First-principles data

compound, symmetry, system, method, remark, result, expt.
Pt₂B(0001) on a PbS(100) substrate, -, -, r2SCAN+rVV10, -, shortest nearest-neighbor distance across the interface 2.41 Å, -
AcBrF2, Cmcm, -, r2SCAN shifted to the HSE06 gap, -, long-wavelength limit of the optical refractive index n∞ 1.75; ion-clamped dielectric constant 3.08; n at 589 nm 1.78; optical anisotropy Δn in the long-wavelength limit 0.116; birefringence Δn at 589 nm 0.126; Vd 46, -
tetragonal CaIr₂SiAs, P4/nmm, -, DFT (r2SCAN), -, zz component of the Ca electric-field-gradient tensor in its principal axis system 1.11 ×10²¹ V/m²; Ca quadrupolar asymmetry parameter ηQ 0.00; Ca NQCC (absolute value) 1.10 MHz; highest Ca NQR frequency 0.235 MHz; zz component of the Si electric-field-gradient tensor in its principal axis system -2.51 ×10²¹ V/m²; Si quadrupolar asymmetry parameter ηQ 0.00, -
Hf4ZrS5Se5, Cm, -, vdW-DF-C09, -, directionally averaged hole effective mass (harmonic mean) 0.289 m0, -
orthorhombic BaCo₂S₃, Cmcm, "I(S) defect (4-fold site), site fraction 1/12", DFT (r2SCAN), -, density of electronic states g(E) within roughly 0.4 eV on either side of the Fermi level 0.464 states/eV per atom; spin polarization near the Fermi level -15.82 %; total spin magnetic moment of the cell 17.06 Bohr magnetons; maximum site-projected spin moment 2.062 Bohr magnetons, -
tetragonal CdGa₂GeAs₄ (110), I4̄2m, -, r2SCAN+rVV10, -, surface energy per unit area 0.77 J/m^2, -
tetragonal FeAlGe, P4₂/mmc, "Cu(Fe) defect, site fraction 1/8", DFT (r2SCAN), -, substitution energy 0.21 eV, -
monoclinic Na₄CuAuAs₂, C2/m, -, r2SCAN shifted to the HSE06 gap, -, refractive index n for 589 nm light polarised normal to (001) 1.63; refractive index n along [010] at λ = 589 nm 2.94; index of refraction along a at a wavelength of 589 nm 3.95, -
tetragonal gallium antimonide (GaSb), P4₂/mnm, -, r2SCAN+rVV10, -, average partial charge on gallium by Bader partitioning 0.38 e; average partial charge on antimony by Bader partitioning -0.38 e, -
triclinic C₁₄H₁₂BrNO, P1̄, -, r2SCAN+rVV10, -, first-order pressure coefficient of the electronic gap -54.7 meV/GPa; calculated V(dE_g/dV) 0.66 eV; calculated dE_g^dir/d ln V 0.66 eV; bulk modulus −V(∂P/∂V) 12.1 GPa, -
rhombohedral Li₂TlScI₆, R3, -, r2SCAN+rVV10, -, average atomic basin volume of lithium from Bader analysis 4.3 Å³; average atomic basin volume of thallium from Bader analysis 32.0 Å³; average atomic basin volume of scandium from Bader analysis 11.6 Å³; average atomic basin volume of iodine from Bader analysis 49.4 Å³, -
monoclinic RaMn₂O(PO₄)₂, C2, -, r2SCAN+U, -, energy above the convex hull 26 meV per atom; volumetric mass density 4.72 g/cc; ΔEf with SOC -2.549 eV atom⁻¹, -
hexagonal rhenium diboride, -, -, vdW-DF2, -, P-wave velocity 7.23 km/s; S-wave velocity VS 4.53 km/s; θD 695 K, "Debye temperature 731 K (hexagonal ReB2 type, 295 K, from elastic constants, resonant ultrasound spectroscopy)"
pilsenite (Bi₄Te₃), -, P = 1.5 GPa, HSE06+D3(BJ), -, average volume per atom 31.6 Å³/atom, Bi4Te3 (R-3m) at ambient pressure: volume 34.22 Å³/atom (diffraction)
monoclinic zirconia, P2₁/c, La(Zr)-Mg(Zr), PBE0, the host may rearrange around La_Zr–Mg_Zr(-1), "complex binding energy (La(Zr)⁻ + Mg(Zr)⁰ → (La(Zr)-Mg(Zr))⁻, energy cost of separating the pair) 0.86 eV", -
orthorhombic Ni₃Ir, Pmmn, -, DFT (r2SCAN), -, m(Ir) 0.95 Bohr magnetons, -
monoclinic strontium orthotellurate (Sr₃TeO₆), P2₁/c, evaluated at temperature T = 300 K, DFT (r2SCAN), -, lattice thermal conductivity (kL) 2.1 W/(m K); isotopically pure lattice thermal conductivity 2.1 W/(m K); polycrystalline lattice thermal conductivity (100 nm grain size) 1.7 W/(m K); lattice thermal diffusivity 0.92 mm²/s; volumetric heat capacity at constant volume 2.24 MJ/(m³ K); heat-capacity-weighted anharmonic linewidth-to-frequency ratio in percent 3.2, -
monoclinic PS₂, C2, -, rVV10, doubtful, cell parameter along the c axis 11.57 Å; lattice angle β of the conventional cell 124.9 deg, -
InSb₂Se, -, two-dimensional (2D) nanosheet, HSE03, -, density of electronic states g(E) within roughly 0.2 eV on either side of the Fermi level 0.550 states/eV per atom, -
orthorhombic Ta₂S, Pbcm, evaluated at temperature T = 600 K, DFT (r2SCAN), "metallic, and in good metals electrons carry most of the heat; the lattice part leaves out scattering by electrons, so may be too high", lattice thermal conductivity along the a axis within a single 100 nm grain 2.9 W/(m K); lattice contribution to the thermal conductivity along b within one grain of size 100 nm 4.3 W/(m K); intragranular κ_lat along the c axis (grain size 100 nm) 1.6 W/(m K), -
Nb19Ge5, P2/m, (012) surface, DFT (r2SCAN), -, surface energy per unit area 2.21 J/m^2, -
monoclinic C₄H₄Cl₂HgN₂O, P2₁/c, P = 1.5 GPa, DSH+SOC, -, calculated minimum vertical band gap 5.771 eV, -
trigonal BeGa₂ThN₄ (112̄2), P3₁21, alternative slab cut, DFT (r2SCAN), may be polar, surface energy per unit area 1.49 J/m^2, -
monoclinic La₈CoNiRu₂, P2/m, -, DFT (r2SCAN), -, E_form -0.18 eV atom⁻¹, -